Simulation summary

According to r2SCAN+rVV10, Bi2Eu2KCs (P4mm) has an abs(CQ) for K of 0.557 MHz, a highest K NQR frequency of 0.278 MHz, a principal EFG component Vzz at the Eu site of 4.53 ×10²¹ V/m², a Eu quadrupolar asymmetry parameter ηQ of 0.06, an abs(CQ) for Eu of 99.0 MHz and a highest Eu NQR frequency of 29.7 MHz.
At the r²SCAN level, a neutral ruthenium vacancy in bismuth ruthenate pyrochlore (Ru-rich limit) (remark: Another defect let the crystal relax to a form that is 3 meV per atom lower, so the crystal may be unstable, though in a metal so small a gain may come from the sampling of k-points) shows an unrelaxed defect formation energy of 6.34 eV.
According to r²SCAN, a (112) slab of Pd6FeMn (P4/mmm) has a DFT-r2SCAN adsorption energy of atomic hydrogen of -0.52 eV, an E_ads of CO (r2SCAN) of -1.615 eV and a r²SCAN adsorption energy difference ΔE_H − ΔE_CO of 1.09 eV.
According to r2SCAN+U, Pd2NiRb2O6 (C2/m) has a shortest Pd–O bond length of 2.03 Å, a shortest Ni–O bond length of 2.08 Å and a shortest Rb–O bond length of 2.79 Å.
According to r²SCAN, Sr2LaF8 (Immm) has a vib. free energy (50 K) of 39 meV/atom, a vib. free energy (100 K) of 36 meV/atom, a vib. free energy (200 K) of 21 meV/atom, a vib. free energy (298 K) of -4 meV/atom, a vib. free energy (600 K) of -122 meV/atom and a vib. free energy (1000 K) of -337 meV/atom.
In the lab, Ag2Te (P21/c) shows a volume of 22.56 Å³/atom (297 K, diffraction). According to r²SCAN, β-Ag2Te (P21/c) has a mean atomic volume of 23 Å³/atom.
According to r2SCAN+U, Ni2ZnTeO6 (Pnnm) has a modulus of rigidity of 77.5 GPa, a Young's modulus E of 202 GPa, a transverse contraction ratio of 0.30, a crystal density of 6.18 g/cm3, a bulk modulus of 166 GPa and an AU of 0.13.
At the r2SCAN+SOC level, Ca3Na3AsSb2 (P-62m) shows a mean atomic volume of 27 Å³/atom.
According to r2SCAN+U, TiFe2Ba3O9 (P-3m1) has a convex hull distance ΔE_hull of 15 meV/atom and a crystal density of 6.07 g/cm3.
According to HSE, BiPbAu (P3m1) ((0001) in-plane biaxial strain of +1%) has a calculated energy band gap of 0.0 eV.
According to r2SCAN+U, cubic spinel Rh2CuO4 has an unscreened plasma frequency of 1.78 eV, a Fermi velocity vF (rms) of 1.38 ×10⁵ m/s, a ρ0 × λ of 22.7 ×10⁻¹⁶ Ω m² and a spin polarization P of the electric current of -100 %.
According to SCAN+rVV10, molybdenum incorporated on the aluminum sublattice in zinc-blende aluminium phosphide (F-43m) (1 in every 27 substituted) (remark: doubtful: it includes the strain energy of another functional's geometry) has a substitution energy E_sub of 3.3 eV.
At the r²SCAN level, BaHfAs2O8 (C2/m) shows a convex hull distance ΔE_hull of 0.0 meV/atom, an atomisation energy per atom of 5.49 eV per atom, a crystal density of 5.17 g/cm3 and a formation energy with SOC of -2.413 eV per atom.
At the r2SCAN+rVV10 with HSE06 band edges level, F-43m CdS(110) on F-43m CuBr(110) (remark: not checked against measurements) shows a valence band discontinuity ΔEv (positive if higher in CdS) of -0.91 eV and a conduction band discontinuity ΔEc (positive if higher in CdS) of -0.99 eV.
According to r²SCAN, YSi2N3 (P21/c) has a crystal density of 4.06 g/cm3, a formation energy with respect to competing phases of 69 meV/atom and an atomisation energy per atom of 6.02 eV per atom.
At the r²SCAN level, GaTi3N (P4/mbm) shows a ρλ product along the least favorable axis of 23.3 ×10⁻¹⁶ Ω m² and a spin polarization P of the electric current of 0.0 %.